First-principles data

DFT-r2SCAN run on triclinic CsHfF5 (space group P1, triclinic) finished: formation energy per atom = -3.85 eV per atom
DFT-r2SCAN run on NaCrS (space group P4/nmm) finished: formation energy per atom = -0.79 eV per atom
MACE-MPA-0 (machine-learned potential) run on paraelectric lithium metatantalate finished: formation energy per atom = -2.86 eV per atom [experiment: LiTaO3 (rhombohedral, R3c): formation enthalpy -1416 kJ/mol (powder, 298 K, oxide melt solution calorimetry with thermochemical cycle)]
PET-OMAD-S (machine-learned potential) run on B32 LiZn finished: formation energy per atom = -0.20 eV per atom
r²SCAN+rVV10 run on Na3CuI4 (space group I-43m), no spin finished: formation energy per atom = -1.05 eV per atom
PET-OMat-S (machine-learned potential) run on trigonal TaVN (space group P3m1, trigonal) finished: formation energy per atom = -0.87 eV per atom
rev-vdW-DF2 run on TaSCl (space group R3m) finished: formation energy per atom = -1.24 eV per atom
DFT-PBEsol run on cubic TiAgIrAl (space group F-43m, cubic) finished: formation energy per atom = -0.51 eV per atom
DFT-r2SCAN run on monoclinic NiRhBi6 (space group C2/m, monoclinic) finished: formation energy per atom = -0.07 eV per atom
DFT-HSE06 run on tetragonal AgInPo2 (space group I-42d, tetragonal) finished: formation energy per atom = -0.25 eV per atom
DFT-r2SCAN run on trigonal NaIrP2O7 (space group P-31c, trigonal) finished: formation energy per atom = -1.94 eV per atom
r²SCAN+rVV10 run on orthorhombic Cs2SiP2 (space group Ibam, orthorhombic) finished: formation energy per atom = -0.64 eV per atom